r2SCAN run on sodium yttrium copper oxide NaYCu2O4 [#123] finished: formation energy = -1.89 eV per atom
PBE run on alpha-cesium tin triiodide finished: formation energy = -1.06 eV per atom
PBEsol run on Ti2VCN2 [I4mm] finished: formation energy = -1.37 eV per atom
r2SCAN run on Sr2CrWO6 [Fm-3m] finished: formation energy = -2.82 eV per atom
r²SCAN+D4 run on ordered Au3Se0.5S1.5 [#8] finished: formation energy = -0.06 eV per atom
r2SCAN run on Sr2BN2F [#129] finished: formation energy = -1.95 eV per atom
r²SCAN+rVV10 run on Pb3LaO4Cl [#107] finished: formation energy = -2.02 eV per atom
r2SCAN run on β-iron tetraphosphide finished: formation energy = -0.31 eV per atom
r²SCAN+U run on magnesium molybdenum oxide MgMo2O4 [#227] finished: formation energy = -2.25 eV per atom
r²SCAN+rVV10 run on PbV2O6 [C2/m] finished: formation energy = -2.27 eV per atom; vs lab value: PbV2O6 (Pnma): formation enthalpy = -1842 kJ/mol (room-temperature solution calorimetry)
r2SCAN run on cesium sodium thallium hydride Cs2NaTlH6 [#225] finished: formation energy = -0.05 eV per atom
r2SCAN run on trimanganese tetraoxide (Mn3O4) [#141] finished: formation energy = -2.08 eV per atom; vs lab value: formation enthalpy = -336.5 kcal/mol
LAK run on WMo3Te5Se3 [Pm] (remark: doubtful: it includes the strain energy of another functional's geometry) finished: formation energy = -0.31 eV per atom
r²SCAN+U run on manganese oxide Mn16O31 [#38] finished: formation energy = -1.81 eV per atom
PBE run on calcium manganese germanide Ca2MnGe2 [#127] finished: formation energy = -0.38 eV per atom
r²SCAN+U run on cobalt iron oxide Co3Fe9O16 [#115] finished: formation energy = -1.60 eV per atom
PBEsol run on NbRe2 [I4/mmm] finished: formation energy = -0.01 eV per atom
r2SCAN run on hafnium niobium nitride Hf2Nb2N3 [#166] finished: formation energy = -1.46 eV per atom
r²SCAN+rVV10 run on CuSi2P3 [#44] finished: formation energy = -0.27 eV per atom
r2SCAN run on PbLaO2Cl [#12] finished: formation energy = -2.56 eV per atom
PBEsol run on scandium germanide Sc2Ge [#194] finished: formation energy = -0.68 eV per atom
PBE run on ordered Al0.25In0.75P [#215] finished: formation energy = -0.35 eV per atom
r²SCAN+rVV10 run on Cd3I4BrCl [#59] finished: formation energy = -0.80 eV per atom
PBE run on NbWTe4 [P-6m2] (remark: doubtful: it includes the strain energy of another functional's geometry) finished: formation energy = -0.29 eV per atom
r2SCAN run on YAu2Ge2 [I4/mmm] finished: formation energy = -0.49 eV per atom
r²SCAN+U run on CrClF2 [#136] finished: formation energy = -2.44 eV per atom
r2SCAN run on Hf2TiCo4NiB2 [#127] finished: formation energy = -0.51 eV per atom
r2SCAN run on LiSr4B3N6 [Im-3m] finished: formation energy = -1.28 eV per atom
r²SCAN+rVV10 run on lutetium(III) telluride (Lu2Te3) [#70] finished: formation energy = -1.55 eV per atom
r2SCAN run on CoCuAl [P4mm] finished: formation energy = -0.25 eV per atom
r2SCAN run on Ba3ClF5 [R3m] finished: formation energy = -3.93 eV per atom
r²SCAN+rVV10 run on strontium silver phosphide SrAgP [#194] finished: formation energy = -0.89 eV per atom